Pt<sub>14</sub>FeCr (space group P4/mmm) by DFT-r2SCAN → Cr 3d PDOS at E<sub>F</sub> (states/eV/Cr atom) 1.54, Fe 3d PDOS at E<sub>F</sub> (states/eV/Fe atom) 0.46, Pt 5d PDOS at E<sub>F</sub> (states/eV/Pt atom) 1.14
lithium trititanate (Li<sub>2</sub>Ti<sub>3</sub>O<sub>7</sub>) (space group P2<sub>1</sub>/m) by DFT-r2SCAN → bulk modulus B<sub>0</sub> 103 GPa
FeSc<sub>2</sub>C<sub>2</sub> (space group C2/m) by DFT-HSE06 → calculated bandgap energy 0.0 eV
Ti3Pd2Zn (space group Pmmm) by DFT-r2SCAN → Ti 3d PDOS at E<sub>F</sub> (states/eV/Ti atom) 1.03, Pd 4d PDOS at E<sub>F</sub> (states/eV/Pd atom) 0.24, Zn 3d PDOS at E<sub>F</sub> (states/eV/Zn atom) 0.018
AuCu<sub>2</sub>Sr<sub>2</sub> (space group C2/m) by DFT-r2SCAN → density of electronic states at ε<sub>F</sub> 0.43 per eV per atom
ZrMgSe<sub>3</sub> (space group P2<sub>1</sub>/m), temperature: 300 K by r²SCAN+rVV10 → cutoff frequency for 50% of the phonon heat transport 41 cm⁻¹, cutoff frequency for 90% of the phonon heat transport 113 cm⁻¹
GaCuSeS (space group I2<sub>1</sub>2<sub>1</sub>2<sub>1</sub>) by DFT-r2SCAN → elastic stiffness C44 49.0 GPa, elastic stiffness C55 47.1 GPa, elastic stiffness C66 49.9 GPa
Cu<sub>4</sub>PtNb (space group F-43m), under biaxial strain of +0.8% in the (110) plane by DFT-r2SCAN → frequency of the lowest Γ-point optical mode (negative values denote imaginary frequencies) 97.30 cm⁻¹
(10-11)-oriented AlB2-type scandium diboride surface, outermost layer B, subsurface Sc by DFT-r2SCAN → scalar surface stress ½ Tr f (positive if tensile) 1.8 N/m
Hf<sub>2</sub>CTe (space group P6<sub>3</sub>/mmc) by DFT-r2SCAN → electric field gradient V<sub>zz</sub> at Te 14.0 ×10²¹ V/m², asymmetry parameter of the electric field gradient at Te 0.00
(130)-oriented Rh<sub>3</sub>Te<sub>2</sub> surface (space group Cmcm) by r²SCAN+rVV10 → work function Φ 4.6 eV
(10-10)-oriented InPdTi surface (space group P6<sub>3</sub>/mmc), 4.0-Å-thick slab by r²SCAN+D3(BJ) → calculated bandgap energy 0.0 eV
AlLaCaO<sub>4</sub> (space group I4mm) by DFT-r2SCAN → phonon free energy at 50 K 64 meV/atom, phonon free energy at 100 K 63 meV/atom, phonon free energy at 200 K 54 meV/atom, phonon free energy at 298 K 37 meV/atom, phonon free energy at 600 K -50 meV/atom, phonon free energy at 1000 K -222 meV/atom
RbLiMg3O4 (space group Cm) by DFT-PBEsol → m<sub>e</sub>* 0.36 mₑ
GaAlAg<sub>2</sub>S<sub>4</sub> (space group P3m1), (3+3) SL by DFT-PBEsol → calculated bandgap energy 0.7 eV
arsenic triselenide (As<sub>2</sub>Se<sub>3</sub>) (space group R-3m), under biaxial strain of +3.6% in the (0001) plane by optPBE-vdW → mean atomic volume 25 Å^3/atom [measured: unstrained As2Se3 (P21/c): volume = 25.62 Å³/atom (diffraction)]
SnLa<sub>4</sub>P<sub>2</sub> (space group I-42d) by r²SCAN+rVV10 → density of electronic states at ε<sub>F</sub> 0.84 per eV per atom
Pt<sub>6</sub>CrMg (space group P4/mmm) by DFT-r2SCAN → chromium 3d occupation number per atom 4.9, occupied Cr 3d band center relative to the Fermi level -2.10 eV, platinum 5d occupation number per atom 9.0, occupied Pt 5d band center relative to the Fermi level -3.51 eV
Zn<sub>3</sub>Pt<sub>2</sub>Sc (space group P6/mmm) by PET-MAD-S 1.6 (machine-learned potential) → E<sub>form</sub> -0.7 eV/atom
CuZn2AlSe4 (space group I-42m) by AFQMC on cohesion (with the RPA's size correction) → AFQMC cohesive energy 3.401 eV/atom, proportion of the cohesion energy arising from correlation effects 40 %
AlAuMg (space group Pnma) by DFT-r2SCAN → magnitude of e²qQ/h at the Al site 3.83 MHz, highest ν<sub>NQR</sub>(Al) 1.12 MHz
Cu<sub>2</sub>SrO<sub>3</sub> (space group Cmmm), neutral V<sub>Sr</sub> center, in the strontium-rich limit by DFT-r2SCAN → energy of formation 7.2 eV
R-3m KPrS2(10-11) on Cc Cu2SiSe3(010) by r²SCAN+rVV10 with HSE06 band edges (remark: 4f levels left out) → band offset VBM(KPrS<sub>2</sub>) − VBM(Cu<sub>2</sub>SiSe<sub>3</sub>) -1.00 eV, band offset CBM(KPrS<sub>2</sub>) − CBM(Cu<sub>2</sub>SiSe<sub>3</sub>) 0.66 eV
Ta<sub>4</sub>Ti<sub>2</sub>C<sub>3</sub>P<sub>3</sub> (space group C2/c) by DFT-r2SCAN → E<sub>form</sub> -1.0 eV/atom
Ni<sub>2</sub>Zr<sub>6</sub>N (space group C2/m) by DFT-r2SCAN → density of electronic states at ε<sub>F</sub> 0.72 per eV per atom
Zn<sub>4</sub>Ba<sub>3</sub>Si<sub>2</sub> (space group C2/m) by DFT-r2SCAN → electric field gradient V<sub>zz</sub> at Si 0.79 ×10²¹ V/m²
MnPt5Ag2 (space group I4/mmm) by DFT-r2SCAN → ħω_p (intraband, unscreened) 4.68 eV, lowest bare plasma energy over all polarisations 3.34 eV, −ε<sub>1</sub>/ε<sub>2</sub> at 633 nm 0.46, total solar absorptance of an opaque surface 31 %, VLT (10 nm film) 20 %, width of the hyperbolic region 0.00 eV
GaFeF6 (space group No. 148) by r²SCAN+U → Fe RMS displacement per axis at 298 K 0.073 Å, Ga RMS displacement per axis at 298 K 0.072 Å, F RMS displacement per axis at 298 K 0.102 Å
C<sub>19</sub>H<sub>15</sub>NOS<sub>2</sub> (space group P2<sub>1</sub>) by r²SCAN+rVV10 → nitrogen 2p occupation number per atom 3.5, occupied N 2p band centre relative to the VBM -5.89 eV, sulfur 3p occupation number per atom 3.9, occupied S 3p band centre relative to the VBM -2.68 eV
CaFe<sub>2</sub>P<sub>4</sub>O<sub>14</sub> (space group P-1), temperature: 300 K by r²SCAN+U → median mean free path Λ of thermal energy carriers 8.8 nm, median speed of heat-carrying phonons 3.3 km/s, median relaxation time of heat-carrying phonons 2.7 ps
4H-germanium, H<sub>i</sub> center by r²SCAN with HSE06 band edges → transition level (+1/-1) above E<sub>v</sub> 0.20 eV, transition level (+1/-1) below E<sub>c</sub> 0.37 eV
PtIr<sub>2</sub>Rh<sub>8</sub> (space group C2/m) by DFT-r2SCAN → R at λ = 450 nm 78 %, R at λ = 550 nm 82 %, R at λ = 633 nm 81 %, R at λ = 650 nm 81 %